Computed values

Calculations on olivine NiMgSiO4 with r2SCAN+U and HSE06 yield an electronic permittivity of 3.07, an ionic permittivity of 3.93, a refractive index of 1.75, a birefringence of 0.102, a reflectance below the gap of 0.075 and an electronic polarisability of 7.00 Å³ per formula unit.

Calculations on palladium thiophosphate in P-3m1, no. 164 with HSE06 yield an electronic permittivity of 5.77, a refractive index of 2.40, a birefringence of 0.089, a reflectance below the gap of 0.170 and an electronic polarisability of 43.5 Å³ per formula unit.

Calculations on technetium dioxide in P21/c, no. 14 with r2SCAN and HSE06 yield an electronic permittivity of 8.82, an ionic permittivity of 7.97, a refractive index of 2.97, a birefringence of 0.300, a reflectance below the gap of 0.246 and an electronic polarisability of 5.58 Å³ per formula unit.

Calculations on Cs2Pt3S4 in Fmmm with HSE06 yield an electronic permittivity of 5.49, a refractive index of 2.34, a birefringence of 0.513, a reflectance below the gap of 0.161 and an electronic polarisability of 33.7 Å³ per formula unit.

Calculations on cesium ferrate in Pnma, no. 62 with r2SCAN+U and HSE06 yield an electronic permittivity of 2.90, an ionic permittivity of 4.37, a refractive index of 1.70, a birefringence of 0.014, a reflectance below the gap of 0.068 and an electronic polarisability of 13.6 Å³ per formula unit.

In the lab, Zn3(BO3)2 (phase not stated) shows a refractive index of 1.72 (at 589 nm, greatest principal value). Calculations on zinc orthoborate in C2/c, no. 15 with HSE06 yield an electronic permittivity of 2.89, a refractive index of 1.70, a birefringence of 0.101, a reflectance below the gap of 0.067 and an electronic polarisability of 11.3 Å³ per formula unit.

Calculations on TaHoCa2O6 in P21/c, no. 14 with r2SCANh yield an electronic permittivity of 3.90, a lowest optical vibration at Γ of 77 cm⁻¹ and a highest vibration at Γ, with the longitudinal shift of 807 cm⁻¹.

With r2SCAN+U and HSE06, we obtain for 12R-Rb2LiFeF6 in R-3m an electronic permittivity of 2.22, an ionic permittivity of 5.70, a refractive index of 1.49, a birefringence of 0.003, a reflectance below the gap of 0.039 and an electronic polarisability of 9.81 Å³ per formula unit.

In the lab, Sn3PO4F3 (R3) shows a size of the birefringence of 0.027 (at 546 nm, polarizing microscope with Berek compensator). With HSE06, we obtain for Sn3PO4F3 in R3, no. 146 an electronic permittivity of 3.27, a refractive index of 1.81, a birefringence of 0.005, a reflectance below the gap of 0.083 and an electronic polarisability of 19.7 Å³ per formula unit.

With HSE06, we obtain for Ba6Mn5O15 in R32 an electronic permittivity of 4.44, a refractive index of 2.11, a birefringence of 0.278, a reflectance below the gap of 0.127 and an electronic polarisability of 48.0 Å³ per formula unit.

Experimentally, Ba3ZnB5O10(PO4) (Pmn21) has a size of the birefringence of 0.033 (single crystal, at 1064 nm, minimum deviation). With r2SCAN, we obtain for BZBP in Pmn21, no. 31 an electronic permittivity of 2.88, an ionic permittivity of 5.83, a refractive index of 1.70, a birefringence of 0.036, a reflectance below the gap of 0.067 and an electronic polarisability of 27.7 Å³ per formula unit.

With r2SCAN, we obtain for LaBiO2Te in I4mm an electronic permittivity of 9.16, an ionic permittivity of 80.3, a refractive index of 3.03, a birefringence of 0.393, a reflectance below the gap of 0.253 and an electronic polarisability of 18.6 Å³ per formula unit.

In experiments on AlSb (F-43m), the refractive index is 3.4 (approximate). In experiments on AlSb (cubic, F-43m), the electronic permittivity is 10.24. With HSE06, we obtain for wurtzite AlSb in P63mc an electronic permittivity of 9.81, a refractive index of 3.13, a birefringence of 0.071, a reflectance below the gap of 0.266 and an electronic polarisability of 10.4 Å³ per formula unit.

Calculations on FeTi4P6O24 in P-1, no. 2 with r2SCAN+U and HSE06 yield an electronic permittivity of 3.35, an ionic permittivity of 8.56, a refractive index of 1.83, a birefringence of 0.022, a reflectance below the gap of 0.086 and an electronic polarisability of 46.2 Å³ per formula unit.

With r2SCAN, we obtain for LaBN2 in P-1 an electronic permittivity of 6.25, an ionic permittivity of 14.5, a refractive index of 2.50, a birefringence of 0.194, a reflectance below the gap of 0.184 and an electronic polarisability of 7.76 Å³ per formula unit.

Calculations on Sr2SiSe2S2 in P21/m, no. 11 with HSE06 yield an electronic permittivity of 4.75, a refractive index of 2.18, a birefringence of 0.030, a reflectance below the gap of 0.138 and an electronic polarisability of 23.7 Å³ per formula unit.